Simulation summary

crystal; symmetry; experimental value; functional; V/N [Å³ per atom]
beta-NiZn; Pm-3m; volume = 12.30 Å³/atom (diffraction); r²SCAN; 11.6